Simulation summary

chromous fluoride (CrF2) (space group #14) / r2SCAN+U / largest local moment 3.12 Bohr magnetons / spontaneous magnetization 1.19 T / energetic preference for ferromagnetism over the lowest-lying alternative ordering 2.3 meV per magnetic atom [lab value: ordered moment = 4 μB (distorted rutile, for Cr)]
AcFe2Ge2 (space group I4/mmm) / r²SCAN / largest local moment 2.74 Bohr magnetons / spontaneous magnetization 0.00 T / magnitude of the spin polarisation of the Fermi-level density of states 0.0 % / energetic preference for ferromagnetism over the lowest-lying alternative ordering -41 meV per magnetic atom
β-CrRbCl3 / r2SCAN+U / largest local moment 3.44 Bohr magnetons / spontaneous magnetization 0.00 T / energetic preference for ferromagnetism over the lowest-lying alternative ordering -33 meV per magnetic atom
Ti5Hf7Sb4As2 (space group #71) / r²SCAN / largest local moment 0.50 Bohr magnetons / spontaneous magnetization 0.00 T / magnitude of the spin polarisation of the Fermi-level density of states 0.0 % / energetic preference for ferromagnetism over the lowest-lying alternative ordering -12 meV per magnetic atom
GdNaTe2 (space group #166) / r²SCAN / largest local moment 7.03 Bohr magnetons / spontaneous magnetization 0.00 T / energetic preference for ferromagnetism over the lowest-lying alternative ordering -1 meV per magnetic atom
VOsF8 (space group #12) / r2SCAN+U (remark: the magnetic order is undecided) / largest local moment 1.37 Bohr magnetons / spontaneous magnetization 0.00 T / energetic preference for ferromagnetism over the lowest-lying alternative ordering -46 meV per magnetic atom
Ni3SrO6 (space group #12) / r²SCAN (remark: the magnetic order is undecided) / largest local moment 0.79 Bohr magnetons / spontaneous magnetization 0.19 T / energetic preference for ferromagnetism over the lowest-lying alternative ordering 0.0 meV per magnetic atom
SnCrKS4 (space group #10) / r²SCAN / largest local moment 2.78 Bohr magnetons / spontaneous magnetization 0.00 T / energetic preference for ferromagnetism over the lowest-lying alternative ordering -21 meV per magnetic atom
IrEuGe (space group #62) / r²SCAN / largest local moment 6.68 Bohr magnetons / spontaneous magnetization 0.00 T / magnitude of the spin polarisation of the Fermi-level density of states 0.0 % / energetic preference for ferromagnetism over the lowest-lying alternative ordering -3 meV per magnetic atom
Rh2F13 (space group P-1) / r²SCAN / largest local moment 1.31 Bohr magnetons / spontaneous magnetization 0.00 T / energetic preference for ferromagnetism over the lowest-lying alternative ordering -6 meV per magnetic atom
MoCoCl5 (space group #67) / r2SCAN+U+rVV10 / largest local moment 2.58 Bohr magnetons / spontaneous magnetization 0.00 T / energetic preference for ferromagnetism over the lowest-lying alternative ordering -97 meV per magnetic atom
FeMn4Sb4 (space group #44) / r²SCAN / largest local moment 3.87 Bohr magnetons / spontaneous magnetization 1.12 T / magnitude of the spin polarisation of the Fermi-level density of states 20 % / energetic preference for ferromagnetism over the lowest-lying alternative ordering 15.7 meV per magnetic atom
Mn2MgS3 (space group #193) / r²SCAN / largest local moment 4.30 Bohr magnetons / spontaneous magnetization 0.00 T / energetic preference for ferromagnetism over the lowest-lying alternative ordering -150 meV per magnetic atom
MnCs2P2O7 (space group #59) / r2SCAN+U / largest local moment 4.13 Bohr magnetons / spontaneous magnetization 0.00 T / energetic preference for ferromagnetism over the lowest-lying alternative ordering -6 meV per magnetic atom
CuCs2F4 (space group #14) / r2SCAN+rVV10 / largest local moment 0.73 Bohr magnetons / spontaneous magnetization 0.00 T / energetic preference for ferromagnetism over the lowest-lying alternative ordering 0.0 meV per magnetic atom
NbMnSb (space group F-43m) / r²SCAN / largest local moment 2.16 Bohr magnetons / spontaneous magnetization 0.21 T / magnitude of the spin polarisation of the Fermi-level density of states 100 %
neptunium monoarsenide (NpAs) (space group #225) / PBE / largest local moment 3.50 Bohr magnetons / spontaneous magnetization 0.91 T / magnitude of the spin polarisation of the Fermi-level density of states 95 % / energetic preference for ferromagnetism over the lowest-lying alternative ordering 47 meV per magnetic atom [lab value: ordered moment = 2.5 μB (for Np)]
CuPtTi2 (space group #139) / r²SCAN / largest local moment 0.62 Bohr magnetons / spontaneous magnetization 0.00 T / magnitude of the spin polarisation of the Fermi-level density of states 0.0 % / energetic preference for ferromagnetism over the lowest-lying alternative ordering -6 meV per magnetic atom
CsPdMoF6 (space group Imma) / r2SCAN+U / largest local moment 1.69 Bohr magnetons / spontaneous magnetization 0.07 T / energetic preference for ferromagnetism over the lowest-lying alternative ordering -49 meV per magnetic atom
dichromium pentoxide (Cr2O5) (space group #12) / r2SCAN+U / largest local moment 0.74 Bohr magnetons / spontaneous magnetization 0.00 T / energetic preference for ferromagnetism over the lowest-lying alternative ordering -91.6 meV per magnetic atom
VCaCs2I6 (space group #225) / PBE / largest local moment 2.63 Bohr magnetons / spontaneous magnetization 0.00 T / energetic preference for ferromagnetism over the lowest-lying alternative ordering -3 meV per magnetic atom
gadolinium diboride (GdB2) (space group #227) / r²SCAN / largest local moment 7.01 Bohr magnetons / spontaneous magnetization 2.32 T / magnitude of the spin polarisation of the Fermi-level density of states 22 % / energetic preference for ferromagnetism over the lowest-lying alternative ordering 6 meV per magnetic atom
TiHoSi (space group #129) / PBE (remark: 4f moments left out) / largest local moment 0.21 Bohr magnetons / spontaneous magnetization 0.03 T / magnitude of the spin polarisation of the Fermi-level density of states 20 % / energetic preference for ferromagnetism over the lowest-lying alternative ordering 1 meV per magnetic atom [lab value: ordered moment = 9.4 μB (for Ho, 2 K, neutron powder diffraction)]
V2CoO5F2 (space group #15) / r2SCAN+U / largest local moment 2.62 Bohr magnetons / spontaneous magnetization 0.00 T / energetic preference for ferromagnetism over the lowest-lying alternative ordering -13 meV per magnetic atom
RhCa2O4 (space group #55) / r²SCAN (remark: the magnetic order is undecided) / largest local moment 0.53 Bohr magnetons / spontaneous magnetization 0.14 T / magnitude of the spin polarisation of the Fermi-level density of states 100 % / energetic preference for ferromagnetism over the lowest-lying alternative ordering 0.0 meV per magnetic atom
V4Rb2O9 (space group #5) / r²SCAN / largest local moment 0.65 Bohr magnetons / spontaneous magnetization 0.00 T / energetic preference for ferromagnetism over the lowest-lying alternative ordering -11 meV per magnetic atom
NH4MnAs3S6 (space group #146) / r²SCAN / largest local moment 4.32 Bohr magnetons / spontaneous magnetization 0.00 T / energetic preference for ferromagnetism over the lowest-lying alternative ordering -2 meV per magnetic atom
Fe5Co4Ge3O16 (space group #8) / r2SCAN+U (remark: the magnetic order is undecided) / largest local moment 3.91 Bohr magnetons / spontaneous magnetization 0.95 T / energetic preference for ferromagnetism over the lowest-lying alternative ordering -69 meV per magnetic atom
Lu10Mn13C18 (space group I-43m) / r²SCAN (remark: the magnetic order is undecided) / largest local moment 4.09 Bohr magnetons / spontaneous magnetization 0.11 T / magnitude of the spin polarisation of the Fermi-level density of states 44 % / energetic preference for ferromagnetism over the lowest-lying alternative ordering -95 meV per magnetic atom
TcRb2I6 (space group #87) / r2SCAN+rVV10 / largest local moment 2.36 Bohr magnetons / spontaneous magnetization 0.00 T / energetic preference for ferromagnetism over the lowest-lying alternative ordering -11 meV per magnetic atom
SrCoB2O6 (space group #148) / r2SCAN+U / largest local moment 1.12 Bohr magnetons / spontaneous magnetization 0.00 T / energetic preference for ferromagnetism over the lowest-lying alternative ordering -4 meV per magnetic atom
NbMnF6 (space group #225) / r2SCAN+U / largest local moment 4.24 Bohr magnetons / spontaneous magnetization 0.00 T / energetic preference for ferromagnetism over the lowest-lying alternative ordering -10 meV per magnetic atom